[LDA] monoclinic C₂N₄O₄S₃ (C2/c), at 3 gigapascals: volume per atom = 12.2 Å³ per atom [observed: C2N4O4S3 (C2/c) at ambient pressure: volume = 15.61 Å³/atom (293 K, diffraction)]
[r2SCAN with spin–orbit coupling] tetragonal Pt₉RhY₂ (P4/mmm): anisotropy constant K = -2.39 MJ/m³, magnetocrystalline energy = -3.0 meV per magnetic atom, spin magnetization μ₀M = 0.17 T
[LDA] trigonal SnHfTe₄ (P3m1), Bi atom occupying a Te lattice site (BiTe) (site 3 of 4), 1 of 16 replaced: ΔE_sub = 1.47 eV
[r2SCAN] rhombohedral Re₆P₁₃ (R3̄): bulk modulus = 185 GPa
[r2SCAN with HSE06 band edges] monoclinic Ga₂Na₈O₇ (P2₁/c), Ga-site vacancy (VGa), at (0.19, 0.72, 0.15) on a 4e lattice site (remark: further charges may be stable): ZPL energy for electron capture by the 0 charge state = 2.01 eV, dFC (electron capture, initial charge state 0) = 0.90 eV, average phonon energy ⟨ħω⟩ for electron trapping at a defect of charge 0 = 67 meV, lower limit on the Huang–Rhys factor for electron capture by a center of charge 0 = 13.5, classical barrier for nonradiative electron capture in the 0 charge state = 0.34 eV, emission maximum assuming radiative electron capture by a center of charge 0 = 1.11 eV
[r2SCAN+rVV10] Tl2CeSb2S6 (C2/m): Tl 6s orbital occupancy per atom = 1.9, barycentre of the filled part of the Tl 6s band referenced to the valence band edge Ev = -4.32 eV, Tl 6p orbital occupancy per atom = 0.9, Ce 5d orbital occupancy per atom = 2.1, Ce 4f orbital occupancy per atom = 1.0, barycentre of the filled part of the Ce 4f band referenced to the valence band edge Ev = -1.11 eV
[r2SCAN with HSE06 band edges] tetragonal yttrium orthotantalate (I4₁/a), Y-site vacancy (VY) (remark: further charges may be stable): (+2/+3) defect level above the top of the valence band = 0.65 eV, (+2/+3) defect level below the bottom of the conduction band = 5.41 eV, (+1/+2) defect level above the top of the valence band = 0.70 eV, (+1/+2) defect level below the bottom of the conduction band = 5.35 eV, (0/+1) defect level above the top of the valence band = 0.97 eV, (0/+1) defect level below the bottom of the conduction band = 5.09 eV
[PBEsol+DMFT] orthorhombic Zn₆Mn (Cmmm): largest screened d-shell local moment in the paramagnetic phase = 2.347 μB, maximum equal-time d-shell moment = 2.772 μB
[r2SCAN] orthorhombic AgCaP (Pnma): low-frequency dielectric constant = 19.4
[HSE06] LaIrGe2Si (I4mm): theoretical energy band gap = 0.00 eV
[r2SCAN+U] rhombohedral CoAgF₃(011̄2) slab (R3̄c), outermost layer F, subsurface Co, from the bulk band edges: VBM depth below vacuum = 6.11 eV
[r2SCAN+rVV10] P213 PtAl(111) on P6/mmm YSi2(11-20): ideal work of separation (W_sep) = 3.13 J/m², shortest interfacial contact distance = 2.32 Å, contact potential Vc = 0.87 eV